Calculated properties

formula & space group & method & result & measured \\
\hline
Nb15Cr & Cmmm, no. 65 & SOGGA & DOS near E_F (about ±0.4 eV) 1.358 states/eV per atom & - \\
trirutile WV2O6 & - & HSE06 & DOS near E_F (about ±0.4 eV) 0.001 states/eV per atom; largest atomic spin magnetic moment 1.628 μB & ordered moment = 0.9 μB (for V, neutron powder diffraction) \\